compound; symmetry; case; theory; remark; mean atomic volume [A^3/atom]; measured
Yb3Co; Pnma, no. 62; -; DFT-PBEsol; -; 24; -
Mo3WO12; P1, no. 1; under biaxial strain of +3% in the (001) plane; PET-OMAD-S (machine-learned potential); -; 14; -
Sn3Si5; P-43m; -; PET-OMat-S (machine-learned potential); -; 26; -
TlCl4; C2/m, no. 12; -; r²SCAN+rVV10; -; 32; -
Cr2V4O13; P2_1/c, no. 14; -; r²SCAN+U; -; 14; volume 14.33 Å³/atom (298 K, diffraction)
Ba3SrPo4; Pm-3m, no. 221; -; DFT-PBEsol; -; 43; -
4H-zinc sulfide; P6_3mc, no. 186; -; optB88-vdW; -; 20; volume 19.81 Å³/atom (4-layer polytype, diffraction)
Ga2SSe2; Cc, no. 9; -; PET-OMat-S (machine-learned potential); -; 25; -
CoAuAgIn; I-4m2, no. 119; pressure: 6 GPa; r²SCAN+rVV10; doubtful; 16; -
copper germanate; P2_1/m, no. 11; -; r²SCAN+U+rVV10; -; 12; CuGeO3 (Pmma): volume 11.98 Å³/atom (diffraction)
iridium monoboride; P-6m2, no. 187; -; DFT-PBEsol; -; 11; -
MoAl4; I4/m, no. 87; -; DFT-r2SCAN; -; 15; -
Sr2Pt3Zn4Ga; P-4m2; -; DFT-r2SCAN; -; 20; -
Cu2SnGeO6; Pmm2, no. 25; -; r²SCAN+D3(BJ); -; 12; -
Mn3Pt4Ni; Cmmm, no. 65; uniaxial strain ∥ [100]: +2.4%; MACE-MPA-0 (machine-learned potential); -; 15; -
MgCdTe2; P-4m2, no. 115; -; DFT-PBEsol; -; 34; -
KFe3F9; Amm2, no. 38; -; r²SCAN+U; -; 15; -
Ni8Al; I4/mmm, no. 139; -; DFT-r2SCAN; -; 11; -
Ti4FeAu; P4/mmm; -; SevenNet-0 (machine-learned potential); -; 16; -
Cd2AsI; P3m1, no. 156; -; r²SCAN+rVV10; -; 33; -
MgTi3O4; C2/m; -; r²SCAN+U; -; 11; -
La2CdCu; P4/mmm; -; PET-OMat-S (machine-learned potential); -; 27; -
Rb3Ag2PuCl9; C2/m, no. 12; -; r²SCAN+U; -; 30; -
Ba5Ti2N6; P-1, no. 2; -; DFT-HSE06; -; 20; -
Al3P2As; Imm2, no. 44; under biaxial strain of +1% in the (100) plane; mBEEF; -; 21; -
Mg4HgS2Se3; R3m, no. 160; -; BEEF-vdW; -; 26; -
Nb54N; P4/mmm, no. 123; spin-restricted; DFT-r2SCAN; -; 18; -
hexagonal Gd2O2S; P-3m1; -; DFT-r2SCAN; -; 17; volume 17.15 Å³/atom (293 K, diffraction)
Li5CuO3; P3m1, no. 156; -; r²SCAN+U; -; 9; -
CaMnBrCl5; P1, no. 1; -; r²SCAN+rVV10; -; 26; -
NaPbP3O9; P-1; -; DFT-r2SCAN; -; 13; -
Na3LiB4C4; P-6m2, no. 187; -; DFT-r2SCAN; -; 9; -